Xenon has no positive electron affinity: its atomic anion is unbound.

The electron affinity of hafnium is 17 kJ/mol.